First-principles data

## cubic ordered Hf0.5Zr0.5H3 (Pm-3)
r2SCAN meta-GGA results
density: 8.19 g/cm³
energy above competing phases: 82 meV/atom
cohesive energy: 3.61 eV/atom
states at Fermi level: 0.20 per eV per atom

## LiFeCl4 (P21/c)
a study of an altermagnet's splitting in HSE06 (with r2SCAN+U+rVV10's k-mesh correction) results
mean altermagnetic splitting in HSE06: 0.037 eV

## orthorhombic Cu1 Ga1 Po1 Te3 Zn2 (Pmn21)
r2SCAN meta-GGA results
formation energy: -0.38 eV/atom

## monoclinic bismuth tantalate (BiTaO4) (P2/c)
r2SCAN meta-GGA results
density: 9.43 g/cm³
cohesive energy: 6.00 eV/atom
experiment: BiTaO4 (phase not stated): density 9.149 g/cm³ (from XRD lattice parameters)

## TaN (P63mc)
GGA-PBE results
volume: 13.2 Å³/atom
experiment: TaN (P6/mmm): volume 11.28 Å³/atom (diffraction)

## orthorhombic selenium oxydifluoride (SeOF2) (Pca21)
r2SCAN+rVV10 results
density: 3.53 g/cm³
energy above competing phases: 18 meV/atom
cohesive energy: 3.28 eV/atom

## tetragonal C2 Rh1 U2 (I4/mmm)
r2SCAN meta-GGA results
volume: 15.2 Å³/atom

## antiperovskite Sr3NSb
GGA-PBEsol results
density: 4.867 g/cm³
mean distance to the nearest neighbour: 2.784 Å
lattice constant a: 5.143 Å
mean distance from Sr to its 2 nearest neighbours: 2.571 Å
experiment: a = 5.173 Å (cubic antiperovskite)

## AuCu3-type YIn3, -3% equibiaxial strain in (001)
DFT-LDA results
density of states within about 0.2 eV of the Fermi level: 0.452 states/eV per atom
energy relative to the unstrained cell: 19.88 meV/atom
mean in-plane stress, positive in tension: -4.490 GPa

## zincblende aluminium phosphide (F-43m), +2.4% axial strain in the [001] direction
r2SCAN+D4 results
mean electron effective mass: 0.33 m_e

## beta-lead(IV) oxide (P42/mnm)
GGA-PBEsol results
volume: 14.2 Å³/atom
experiment: volume 13.87 Å³/atom (diffraction)

## rhombohedral Ga1 Rh3 Y2 (R-3m)
r2SCAN+rVV10 results
formation energy: -0.90 eV/atom

## rhombohedral K1 La1 O2 (R-3m)
HSE06 hybrid DFT results
static dielectric constant: 18.5

## cubic ordered K0.75Na0.25At (Pm-3m)
r2SCAN meta-GGA results
formation energy: -1.43 eV/atom

## Ru2GeSi (P21)
vdW-DF-cx results
calculated band gap: 0.15 eV
experiment: RuSi0.5Ge0.5 (alloy, P213): band gap 0.2 eV (electrical transport)

## cubic C6 N6 Pt1 Zn1 (Fm-3m)
r2SCAN+rVV10 results
density: 2.36 g/cm³
energy above competing phases: 431 meV/atom
cohesive energy: 5.60 eV/atom

## hexagonal actinium nitride (AcN) (P63mc)
HSE06 hybrid DFT results
calculated least direct gap: 1.57 eV
density: 8.10 g/cm³

## LuY3H4 (Fm-3m)
r2SCAN meta-GGA results
density: 5.54 g/cm³
energy above competing phases: 28 meV/atom
cohesive energy: 3.83 eV/atom
states at Fermi level: 0.44 per eV per atom

## tetragonal Be1 Br5 Cs2 In1 (I4/mcm)
r2SCAN+rVV10 results
volume: 34.6 Å³/atom

## SrCu2 (P6/mmm)
r2SCAN meta-GGA results
formation energy: -0.03 eV/atom

## AgCaO2 (Cmme)
r2SCAN+rVV10 results
formation energy: -1.78 eV/atom

## monoclinic As4 Br1 Li1 O6 (C2/m)
HSE06 hybrid DFT results
calculated band gap: 4.19 eV

## monoclinic Ge2 S1 Se1 Te2 (C2/m)
SevenNet-0 (machine-learned potential) results
remark: doubtful: it relaxed to a cell whose proportions differ from the given one's by over 8%
lowest optical phonon at the zone centre (negative if imaginary): 20.73 cm⁻¹

## orthorhombic Ir1 Sc1 Sn1 (Imm2)
GGA-PBE results
net magnetic moment: 0.00 μB/atom

## BaPtIn2 (Cmcm), wavelength: 633, thickness: 10
GGA-PBE results
least plasma energy over polarisations: 3.58 eV
energy of the lowest plasmon: 10.41 eV
width of the clear window above the lowest plasmon: 2.98 eV
reflectance at 633 nm: 55 %
plasmonic quality −ε1/ε2 at 633 nm: 0.13
lightness L*: 79

## VOF (P42/m)
GGA-PBE results
largest atomic moment: 1.52 μB
magnetisation: 0.70 T
size of the spin polarisation at Fermi level: 100 %
lead of parallel spins over the best other order: 2 meV per magnetic atom

## monoclinic lithium nickelate (LiNiO2) (P21/c), u: 12.0, double counting: following, kelvin: 600
PBEsol+DMFT at 600 K with U = 12 eV results
magnetic ions' share of the states at the poorer edge of the gap by DMFT, taken as 0 if there is no gap or a wide band sets it: 0.0 %

## tetragonal Co4 Ga1 Mn2 Si1 (P4/mmm)
r2SCAN meta-GGA results
formation energy: -0.37 eV/atom

## LaAl2Ge2 (P-3m1), +1% uniaxial strain along [0001]
GGA-PBEsol results
resistivity from phonons at 300 K (in the basal plane): 16.28 μΩ cm
resistivity from phonons at 300 K (along c): 79.45 μΩ cm
electron-phonon coupling constant λ: 0.344
electrons' mean free path at 300 K: 8.149 nm

## KNiSn (P4/nmm)
r2SCAN meta-GGA results
density: 4.41 g/cm³
energy above competing phases: 125 meV/atom
cohesive energy: 3.05 eV/atom
states at Fermi level: 0.34 per eV per atom

## monoclinic Br2 S2 Sn3 (C2/m)
DD-RSH-CAM with spin-orbit coupling results
calculated excess of the least direct gap over the band gap by DD-RSH-CAM: 0.31 eV

## orthorhombic Ag2 Cs1 Te4 V1 (Pma2)
GGA-PBE results
net magnetic moment: 0.00 μB/atom